Computed values

Ba2NiF6, (0001) film, about 9 Å thick (on the ordered crystal's own axes), with Ca for the outermost Ba by r²SCAN => magnetic moment 0.22 μB/atom
Ba2ClH2IO2 in P3m1 by r²SCAN => splitting of the top two valence bands 0.00 eV
Ga4La2Y in Immm by r²SCAN => interband ε2 averaged over 800–2500 nm 25
Cu2NbNdO8Ra2 in P4/mmm by r²SCAN => absolute local spin moment on Cu with SOC included and 4f moments omitted 0.50 μ_B
CCoMgRh2 in P4/mmm by r²SCAN => intraband plasma frequency 2.43 eV, rms band velocity at the Fermi level 2.75 ×10⁵ m/s, bulk resistivity × electron mean free path 24.1 ×10⁻¹⁶ Ω m², smallest intraband plasma frequency 2.08 eV, maximum plasma frequency 3.00 eV, product of resistivity and electron mean free path along the most favourable axis 17.2 ×10⁻¹⁶ Ω m²
Co2Ge2La in I4/mmm by r²SCAN (remark: metallic, and in good metals electrons carry most of the heat) => electronic thermal conductivity from the Wiedemann–Franz law at 300 K 37 W/m-K, K/G 1.62, longitudinal speed of sound 4.98 km s⁻¹, transverse sound velocity 2.90 km s⁻¹, Debye-averaged speed of sound 3.21 km s⁻¹, Debye temperature θD 370 K, lower limit of lattice thermal conductivity 0.89 W/m-K [lab value: Debye temperature 370 K (single crystal, calorimetric, relaxation calorimetry)]
CdHg2S5Zn2 in R3m, at 2 GPa by HSE => dilatation ΔV/V -2.932 %
BaLa2Te3 in Immm by r2SCAN+rVV10 => intraband plasma frequency 3.86 eV, rms band velocity at the Fermi level 6.39 ×10⁵ m/s, bulk resistivity × electron mean free path 21.6 ×10⁻¹⁶ Ω m², smallest intraband plasma frequency 3.51 eV, maximum plasma frequency 4.08 eV, product of resistivity and electron mean free path along the most favourable axis 18.8 ×10⁻¹⁶ Ω m²
GaRh2Y3 in P4/mmm by r²SCAN => stiffness matrix element C11 138 GPa, stiffness matrix element C12 89.9 GPa, stiffness matrix element C13 72.9 GPa, stiffness matrix element C33 124 GPa, stiffness matrix element C44 36.8 GPa, stiffness matrix element C66 44.9 GPa
Am3O7Ta in Cmcm by r²SCAN => electric field gradient Vzz at Ta 24.9 ×10²¹ V/m², quadrupole asymmetry parameter for tantalum 0.56, magnitude of CQ(Ta) 1910 MHz, highest nuclear quadrupole resonance frequency of tantalum 396 MHz
BaO6Ta2 in P-31m, N_O by r2SCAN with HSE06 band edges (remark: further charges may be stable) => unpaired electron count at charge +3 0.00, unpaired electron count at charge +2 1, unpaired electron count at charge +1 0.00, unpaired electron count at charge -1 0.00
BaMg2F6 in P4/mmm by r²SCAN => mean atomic volume 14.4 Å^3/atom
O6PtPuRa2 in Fm-3m by r2SCAN+U => Pt 5d PDOS per atom integrated over occupied states 7.6, Pt 5d-band center vs. VBM (occupied states) -3.78 eV, Pu 6d PDOS per atom integrated over occupied states 1.7, Pu 6d-band center vs. VBM (occupied states) -4.03 eV, Pu 5f PDOS per atom integrated over occupied states 4.8, Pu 5f-band center vs. VBM (occupied states) -1.75 eV
SiSnZr3 in Cmmm by DFT-LDA => electronic DOS in a window of about ±0.4 eV centered on the Fermi energy 0.768 states/eV per atom
Sc2AuZn2 in I4mm by r²SCAN => shortest Au–Zn bond length 2.77 Å, shortest Sc–Au bond length 2.86 Å, shortest Sc–Zn bond length 2.87 Å
TlIn2CrCl6 in P21/c by r2SCAN+U+rVV10 => electric field gradient Vzz at Cr -0.97 ×10²¹ V/m², quadrupole asymmetry parameter for chromium 0.94, magnitude of CQ(Cr) 3.52 MHz, highest nuclear quadrupole resonance frequency of chromium 2.01 MHz